Calculated properties

alpha-Sn (space group Fd-3m) by PET-OMAD-S (machine-learned potential) → direction-averaged CLTE at 300 K 4.916 10⁻⁶/K, overall Grueneisen parameter (T = 300 K) 0.535, constant-pressure heat capacity (Cp) at 300 K 24.22 J/(mol K), entropy at 298.15 K 45.04 J/(mol K) [measured: linear thermal expansion coefficient 5.4 10⁻⁶/K (α, diamond), heat capacity 6.13 cal/(mol K) (grey tin, 283.7 K), standard entropy 10.55 cal/(mol K) (α (grey tin)); Sn (I41/amd): Grüneisen parameter 2.03 (at normal volume (V/V0 = 1))]
tetragonal ordered Al0.5In0.5P (space group P-4m2) by PBEsol → direction-averaged CLTE at 300 K 3.672 10⁻⁶/K, overall Grueneisen parameter (T = 300 K) 0.534, constant-pressure heat capacity (Cp) at 300 K 43.40 J/(mol K), entropy at 298.15 K 53.28 J/(mol K)
cubic C2 In1 Sc6 Sn1 (space group Fm-3m) by PBEsol → direction-averaged CLTE at 300 K 7.962 10⁻⁶/K, overall Grueneisen parameter (T = 300 K) 1.288, constant-pressure heat capacity (Cp) at 300 K 220.0 J/(mol K), entropy at 298.15 K 257.4 J/(mol K)
Li (space group Fm-3m) by PBEsol → direction-averaged CLTE at 300 K 36.59 10⁻⁶/K, constant-pressure heat capacity (Cp) at 300 K 23.44 J/(mol K), entropy at 298.15 K 26.26 J/(mol K) [measured: Li (Im-3m): linear thermal expansion coefficient 45 10⁻⁶/K (298 K), heat capacity 24.8 J/(mol K) (298.15 K, evaluated compilation), standard entropy 28 J/(mol K) (298.2 K, heat capacity integration)]
Ta7W (space group Im-3m) by PBEsol → direction-averaged CLTE at 300 K 6.109 10⁻⁶/K, overall Grueneisen parameter (T = 300 K) 1.686, constant-pressure heat capacity (Cp) at 300 K 201.60 J/(mol K), entropy at 298.15 K 316.16 J/(mol K)
AlSb (space group F-43m) by LDA → direction-averaged CLTE at 300 K 3.776 10⁻⁶/K, overall Grueneisen parameter (T = 300 K) 0.486, constant-pressure heat capacity (Cp) at 300 K 45.52 J/(mol K), entropy at 298.15 K 66.00 J/(mol K) [measured: linear thermal expansion coefficient 4.88 10⁻⁶/K (300 K), Grüneisen parameter 0.6 (high-temperature value, thermal expansion), heat capacity 45.68 J/(mol K) (sphalerite, 273.2 K, calorimetry), standard entropy 64.2 J/(mol K) (298.16 K, low-temperature specific heat)]
Nb (space group Im-3m), at 2 GPa by PET-OMAD-S (machine-learned potential) → direction-averaged CLTE at 300 K 8.293 10⁻⁶/K, overall Grueneisen parameter (T = 300 K) 1.667, constant-pressure heat capacity (Cp) at 300 K 24.26 J/(mol K), entropy at 298.15 K 36.80 J/(mol K) [measured: Nb (A2 (bcc), Im-3m) at ambient pressure: standard entropy 36.55 J/(mol K) (298 K); Nb (Im-3m) at ambient pressure: linear thermal expansion coefficient 7.2 10⁻⁶/K (mean up to 100 C), Grüneisen parameter 1.68 (at normal volume (V/V0 = 1)), heat capacity 24.5 J/(mol K) (298 K)]
cubic tin telluride (SnTe) by PBEsol → direction-averaged CLTE at 300 K 18.23 10⁻⁶/K, overall Grueneisen parameter (T = 300 K) 2.001, constant-pressure heat capacity (Cp) at 300 K 50.82 J/(mol K), entropy at 298.15 K 99.92 J/(mol K) [measured: linear thermal expansion coefficient 21.3 10⁻⁶/K (298 K), heat capacity 51.5 J/(mol K) (298.15 K), standard entropy 98.7 J/(mol K) (298 K)]